crystal  space group  system  functional  result  observed
L11 PtCu  -  +1% biaxial strain in the (0001) plane  PBEsol  lowest optical phonon at the zone centre (negative if imaginary) 118.9 cm⁻¹; resistivity from phonons at 300 K (in the basal plane) 2.867 μΩ cm; resistivity from phonons at 300 K (along c) 5.336 μΩ cm; electron-phonon coupling constant λ 0.146; electrons' mean free path at 300 K 27.64 nm  -
Cd2B2O5 (cadmium pyroborate)  C2, monoclinic  -  r2SCAN  volume 12 Å³ per atom  Cd2B2O5 (P1): volume = 11.68 Å³/atom (diffraction)
VCo5PdPt  Amm2, orthorhombic  double counting: fixed, kelvin: 600  PBEsol+DMFT at 600 K with a fixed double counting, paramagnetic  paramagnet's gap by DMFT 0.0 eV; mass enhancement by DMFT 2.1; electronic heat capacity coefficient γ by DMFT, per formula unit 95.1 mJ/(mol K²); paramagnet's largest lasting local moment along one axis by DMFT 1.0 μB; largest instantaneous local moment along one axis by DMFT 1.91 μB  -
alpha-Sr2VO4  -  -  HSE06  formation energy -2.9 eV per atom  -
ZnIn2Se4 (zinc indium selenide)  I-4, tetragonal  -  LDA  formation energy -0.6 eV per atom  -
NbMo2Te5I  R3m, rhombohedral  -  HSE06  calculated least direct gap 0.53 eV  -
ScInAlN3  P3m1, trigonal  -  PW91  volume 11 Å³ per atom  -
MnGeTe2  I41/amd, tetragonal  -  r2SCAN+rVV10  magnetic moment 0.0 μB per atom  -
GdBe2  Fd-3m, cubic  -  PBE  density 6.42 g/cm³; energy above competing phases 234 meV/atom; cohesive energy 3.61 eV/atom; states at Fermi level 0.42 per eV per atom  -
Sc3Be3SiAs  R3m, rhombohedral  -  r2SCAN+rVV10  formation energy -0.7 eV per atom  -
Cs2CoFeO6  Pm  -  r2SCAN+U  density 3.89 g/cm³  -
Zn3CoO4  Pmn21, orthorhombic  -  r2SCAN  density 5.62 g/cm³; energy above competing phases 32 meV/atom; cohesive energy 4.06 eV/atom; states at Fermi level 0.02 per eV per atom  -
CsWF7 (cesium heptafluorotungstate(VI))  R3, rhombohedral  -  r2SCAN  density 4.95 g/cm³; cohesive energy 4.67 eV/atom  -
La2O3 (lanthanum oxide)  R-3c, rhombohedral  -  r2SCAN  formation energy -3.6 eV per atom  La2O3 (P-3m1): formation enthalpy = -1792 kJ/mol (powder, 298.15 K, assessed combustion and solution calorimetry)
rock-salt tantalum carbide  Fm-3m, cubic  -  PBEsol  density of states within about 0.2 eV of the Fermi level 0.314 states/eV per atom; mean Fermi velocity 9.614 10⁵ m/s  -
cubic barium titanate  Pm-3m, cubic  -  r2SCAN  shear modulus (Hill average) 120.2 GPa; Young's modulus (Hill average) 295.9 GPa; elastic constant C11 321.6 GPa; elastic constant C12 113.8 GPa; elastic constant C44 132.5 GPa  Young's modulus = 120 GPa (cubic, ceramic, above Tc), C11 = 214 GPa (cubic), C12 = 140 GPa (cubic), C44 = 108 GPa (cubic, single crystal, paraelectric phase); BaTiO3 (P4mm): shear modulus = 38 GPa (ceramic, 298 K, about 99% dense, ultrasonic)
InS (indium monosulfide)  R3m, rhombohedral  isolated sheet, 1 layer  LDA  cleavage energy 0.3 J/m²  -
SrSiF6  R-3m  -  r2SCAN, at 300 K with vibrations  volume at 300 K with vibrations by r2SCAN 11.92 Å³ per atom  -
InGa2AlSb4  Pmm2, orthorhombic  -2.25% biaxial strain in the (100) plane  PW91  calculated band gap 0.2 eV  -
CdZnSeS  R3m, rhombohedral  -  PET-OMat-S (machine-learned potential)  volume 25 Å³ per atom  -
delafossite AgScO2  R-3m, rhombohedral  -  r2SCANh  volume 14 Å³ per atom  -
Zn4Al4Mo3O16  P63mc, hexagonal  -  r2SCAN  volume 10 Å³ per atom  -
Na5LiSbP  P-6m2  -  r2SCAN  volume 24 Å³ per atom  -
MnTaO4  I41md  -  r2SCAN  density 7.45 g/cm³; energy above competing phases 6 meV/atom; cohesive energy 6.43 eV/atom  -